Within r²SCAN, PdFe$_2$Si$_2$ [#12] is found to have a volume per atom of 13.5 Å3/atom. In the lab, BiKSe2 (R-3m) shows a volume of 30.22 Å³/atom (298 K, diffraction). α-NaFeO2-type BiKSe$_2$ was studied in r²SCAN, where its volume per atom equals 30.6 Å3/atom. Within r2SCAN+SOC, Ag2ZnSnTe4 [I-4] is found to have a volume per atom of 32.2 Å3/atom. Within HSE, Cd3SeSTe [C222_1, #20] is found to have a volume per atom of 29.7 Å3/atom. Sc$_5$SbTe$_4$ [#87] was studied in r2SCAN+rVV10, where its volume per atom equals 25.2 Å3/atom. Within PET-OMat-S (machine-learned potential), Fe3CoPd2Ni6 [P4mm] is found to have a volume per atom of 11.9 Å3/atom. Within r2SCAN+rVV10, Na2ErYSe4 [P2/m] is found to have a volume per atom of 24.9 Å3/atom. Experiment gives CsNbO3 (P21/c) a volume of 18.67 Å³/atom (diffraction). Within r²SCAN, caesium niobate (CsNbO$_3$) [#99] is found to have a volume per atom of 18.1 Å3/atom. Experimentally, (C6H13N2)(H2AsO4)·H2O (P-1) has a volume of 8.40 Å³/atom (120 K, diffraction). (C$_6$H$_{13}$N$_2$)(H$_2$AsO$_4$)·H$_2$O [#2] was studied in r2SCAN+rVV10, where its volume per atom equals 8.0 Å3/atom. Ir$_3$LuRa$_4$O$_{12}$ [#166] was studied in r²SCAN, where its volume per atom equals 15.0 Å3/atom. Within r2SCAN+rVV10, AuAgI$_2$Cl$_2$ [#15] is found to have a volume per atom of 29.5 Å3/atom. InPdRuAl [#216] was studied in HSE, where its volume per atom equals 15.2 Å3/atom. AlTaB$_4$ [#191] was studied in MACE-MPA-0 (machine-learned potential), where its volume per atom equals 8.8 Å3/atom. Within MACE-MPA-0 (machine-learned potential), SnCd$_2$Cs$_2$Te$_4$ [#12] is found to have a volume per atom of 40.4 Å3/atom. AlMnCrTi [#216] was studied in r²SCAN, where its volume per atom equals 13.8 Å3/atom. Zn$_3$NiTi$_8$ [#123] was studied in r²SCAN, where its volume per atom equals 15.7 Å3/atom. Within r2SCAN+rVV10, Cu(HSeO3)2 [P21/c] is found to have a volume per atom of 12.2 Å3/atom. Within r2SCAN+rVV10, TaGa$_2$Cu$_2$Se$_5$ [#6] is found to have a volume per atom of 21.6 Å3/atom. Within DFT-LDA, Pb$_2$Sn$_2$S$_2$TeSe [#6] (-1.2% uniaxial strain parallel to [100]) is found to have a volume per atom of 26.5 Å3/atom. Within r²SCAN, CdCuAg$_2$Cl$_6$ [#1] is found to have a volume per atom of 22.7 Å3/atom. Pt$_9$Ca$_2$Sr [#166] was studied in MACE-MPA-0 (machine-learned potential), where its volume per atom equals 19.0 Å3/atom. Cd$_5$Ru$_6$P [#71] (at 20 GPa) was studied in HSE, where its volume per atom equals 14.4 Å3/atom. Cu$_3$Nb [#123] was studied in rSCAN, where its volume per atom equals 13.1 Å3/atom. Within r²SCAN, BaSrCa3 [Cmcm] is found to have a volume per atom of 49.6 Å3/atom. Cs2RbPuO5 [Immm] was studied in r²SCAN, where its volume per atom equals 21.3 Å3/atom. Rh$_{19}$Sr$_5$P$_{12}$ [#189] was studied in r²SCAN, where its volume per atom equals 15.5 Å3/atom. AcKSe$_4$ [#125] was studied in r2SCAN+rVV10, where its volume per atom equals 29.9 Å3/atom. Ni$_2$ZrScSi$_2$ [#187] was studied in r²SCAN, where its volume per atom equals 15.2 Å3/atom. Within PET-OMAD-S (machine-learned potential), TiSiC$_2$ [#160] (at 4.5 GPa) is found to have a volume per atom of 11.4 Å3/atom. AlSiCN [#31] was studied in r2SCAN+rVV10, where its volume per atom equals 10.4 Å3/atom. Within r²SCAN, Nb8O3(PO4)(P2O7)7 [P1] is found to have a volume per atom of 13.6 Å3/atom. AlPd$_2$Sc [#194] was studied in r²SCAN, where its volume per atom equals 17.0 Å3/atom.